{"formula": "Be2Tb3Ge4", "sg": "No. 12", "xc": "r2SCAN", "mean atomic volume [Å3/atom]": 19}
{"formula": "TiMnF6", "sg": "No. 225", "xc": "AM05", "mean atomic volume [Å3/atom]": 16}
{"formula": "Sn2TiIn3N2", "sg": "No. 156", "xc": "PBEsol", "mean atomic volume [Å3/atom]": 19}
{"formula": "PdV4", "sg": "No. 69", "xc": "r2SCAN", "mean atomic volume [Å3/atom]": 14}
{"formula": "ZnCoMn2", "sg": "No. 123", "xc": "r2SCAN", "mean atomic volume [Å3/atom]": 13}
{"formula": "Pt2Pd2CoFe5", "sg": "No. 25", "xc": "PET-OMat-S (machine-learned potential)", "mean atomic volume [Å3/atom]": 13}
{"formula": "Zn2Y2Ca", "sg": "No. 127", "xc": "r2SCAN", "mean atomic volume [Å3/atom]": 26}
{"formula": "Hf3Pd2Pt", "sg": "P21/m", "xc": "r2SCAN", "mean atomic volume [Å3/atom]": 19}
{"formula": "Ta2S5", "sg": "No. 65", "xc": "SevenNet-l3i5 (machine-learned potential)", "mean atomic volume [Å3/atom]": 25}
{"formula": "SnNa8Sb4", "sg": "No. 227", "xc": "r²SCAN+rVV10", "mean atomic volume [Å3/atom]": 31, "expt.": "volume 31.27 Å³/atom (diffraction)"}
{"formula": "SnPd2Mg8", "sg": "No. 44", "xc": "r2SCAN", "mean atomic volume [Å3/atom]": 20}
{"formula": "SnRbCs2Sb2", "sg": "No. 72", "xc": "r²SCAN+rVV10", "mean atomic volume [Å3/atom]": 45}
{"formula": "Na4Y2ScInSe8", "sg": "C2/m", "xc": "MACE-MPA-0 (machine-learned potential)", "mean atomic volume [Å3/atom]": 25}
{"formula": "Co3Ir3Ta2", "sg": "No. 6", "xc": "r2SCAN", "mean atomic volume [Å3/atom]": 13}
{"formula": "La2SiP", "sg": "No. 63", "xc": "r²SCAN+rVV10", "mean atomic volume [Å3/atom]": 27}
{"formula": "BiAu5Sr6", "sg": "No. 65", "xc": "r2SCAN", "mean atomic volume [Å3/atom]": 29}
{"formula": "Ni4CaO8", "sg": "No. 216", "case": "NM calculation", "xc": "r2SCAN", "mean atomic volume [Å3/atom]": 11}
{"formula": "MnWNbTa", "sg": "No. 44", "xc": "r2SCAN", "mean atomic volume [Å3/atom]": 16}
{"formula": "Ni2MgTe3", "sg": "No. 182", "case": "under biaxial strain of -1.6% in the (0001) plane", "xc": "PET-OMat-S (machine-learned potential)", "mean atomic volume [Å3/atom]": 21}
{"formula": "Ag3GeTe4", "sg": "No. 221", "xc": "r²SCAN+rVV10", "mean atomic volume [Å3/atom]": 25}
{"formula": "Pu2CsF7", "sg": "No. 65", "xc": "r2SCAN", "mean atomic volume [Å3/atom]": 20}
{"formula": "ZnPdLa2Sb2O2", "sg": "No. 115", "xc": "MACE-MPA-0 (machine-learned potential)", "mean atomic volume [Å3/atom]": 21}
{"formula": "C4H8N10O8", "sg": "P-1", "case": "-1.6% biaxial strain in the (010) plane", "xc": "rVV10", "mean atomic volume [Å3/atom]": 9, "expt.": "unstrained C4H8N10O8 (P-1): volume 9.79 Å³/atom (296 K, diffraction)"}
{"formula": "SrO2", "sg": "C2/c", "case": "at 7.5 GPa", "xc": "PET-OMAD-S (machine-learned potential)", "mean atomic volume [Å3/atom]": 13, "expt.": "SrO2 (I4/mmm) at ambient pressure: volume 13.76 Å³/atom (diffraction)"}